{"formula": "triclinic C4H12F4O2Se2Sn2", "sg": "P-1", "case": "at 2 GPa", "xc": "r2SCAN+D3(BJ)", "volume [Å³ per atom]": 10.5}
{"formula": "triclinic C11H13NO3S", "sg": "P-1", "xc": "r2SCAN+rVV10", "volume [Å³ per atom]": 9.4}
{"formula": "trigonal Ba2Au", "sg": "P-3m1", "xc": "DFT-PBEsol", "volume [Å³ per atom]": 47.1}
{"formula": "zinc-blende BeS", "sg": "F-43m", "xc": "WC", "volume [Å³ per atom]": 14.3}
{"formula": "Ta2RuN", "sg": "P-6m2", "xc": "PET-OMat-S (machine-learned potential)", "volume [Å³ per atom]": 13.7}
{"formula": "V2MoO6", "sg": "P42/mnm", "xc": "DFT-r2SCAN", "volume [Å³ per atom]": 10.3}
{"formula": "hexagonal Ta2MoB6", "sg": "P6/mmm", "xc": "DFT-r2SCAN", "volume [Å³ per atom]": 9.0}
{"formula": "tetragonal ZrCoCu2", "sg": "I4/mmm", "xc": "DFT-r2SCAN", "volume [Å³ per atom]": 13.4}
{"formula": "Si3Ge2Sn", "sg": "Cm", "xc": "PET-OMat-S (machine-learned potential)", "volume [Å³ per atom]": 23.7}
{"formula": "monoclinic PbGe9", "sg": "Cm", "xc": "MACE-MPA-0 (machine-learned potential)", "volume [Å³ per atom]": 24.9}
{"formula": "cubic Ca6YTe8", "sg": "Fm-3m", "xc": "r2SCAN+rVV10", "volume [Å³ per atom]": 33.4}
{"formula": "monoclinic Na4GeO3", "sg": "Cc", "xc": "DFT-r2SCAN", "volume [Å³ per atom]": 15.1}
{"formula": "rhombohedral Y3Pd8Zn", "sg": "R3m", "xc": "DFT-r2SCAN", "volume [Å³ per atom]": 18.1}
{"formula": "SrCoRhAs2", "sg": "I-4m2", "xc": "DFT-r2SCAN", "volume [Å³ per atom]": 19.4}
{"formula": "rhombohedral Mg2GaCr3S8", "sg": "R-3m", "xc": "DFT-r2SCAN", "volume [Å³ per atom]": 19.0}
{"formula": "WAl6Ge", "sg": "Pm-3", "xc": "DFT-r2SCAN", "volume [Å³ per atom]": 15.6}
{"formula": "triclinic Cu2Mo3Se4", "sg": "P-1", "xc": "DFT-r2SCAN", "volume [Å³ per atom]": 19.6, "lab value": "volume = 18.30 Å³/atom (173 K, diffraction)"}
{"formula": "rhombohedral Bi3AsSe6", "sg": "R3m", "case": "+2% biaxial strain in the (0001) plane", "xc": "GFN1-xTB (tight binding)", "volume [Å³ per atom]": 25.0}
{"formula": "tetragonal Zn2SnSe4", "sg": "I-42m", "xc": "MS1", "volume [Å³ per atom]": 26.1}
{"formula": "monoclinic Ti3Nb3Si2", "sg": "P21/m", "case": "2 + 2 superlattice", "xc": "DFT-r2SCAN", "volume [Å³ per atom]": 16.1}
{"formula": "monoclinic GaAl2V3O12", "sg": "C2", "xc": "DFT-HSE06", "volume [Å³ per atom]": 16.7}
{"formula": "tetragonal ZrTi4Be5", "sg": "P4/mmm", "xc": "r2SCAN+rVV10", "volume [Å³ per atom]": 13.1}
{"formula": "monoclinic ThSb3N", "sg": "P21/m", "xc": "DFT (LDA)", "volume [Å³ per atom]": 24.8}
{"formula": "tetragonal Zn3MnS4", "sg": "P-4m2", "xc": "DFT-r2SCAN", "volume [Å³ per atom]": 20.0}
{"formula": "monoclinic Am5S6", "sg": "C2/m", "xc": "r2SCAN+rVV10", "volume [Å³ per atom]": 25.5}
{"formula": "tetragonal CsRbCdZrO4", "sg": "I-4", "xc": "r2SCAN+D3(BJ)", "volume [Å³ per atom]": 20.8}
{"formula": "tetragonal CoAl2", "sg": "P4/mmm", "xc": "DFT-r2SCAN", "volume [Å³ per atom]": 14.6}
{"formula": "tetragonal HfRhCuZn", "sg": "I-4m2", "xc": "PET-OMat-S (machine-learned potential)", "volume [Å³ per atom]": 15.2}
{"formula": "orthorhombic PtAu4Ag", "sg": "Cmc21", "xc": "DFT-PBEsol", "volume [Å³ per atom]": 16.6}
{"formula": "triclinic CoNiV4Se8", "sg": "P-1", "case": "at 10 GPa", "xc": "PET-OMAD-S (machine-learned potential)", "volume [Å³ per atom]": 14.9}
{"formula": "rhombohedral SrCaIrGa", "sg": "R3m", "xc": "r2SCAN+rVV10", "volume [Å³ per atom]": 30.2}
{"formula": "orthorhombic Na3SrCa2AsSb2", "sg": "Amm2", "xc": "PBEsol+D3(BJ)", "volume [Å³ per atom]": 26.3}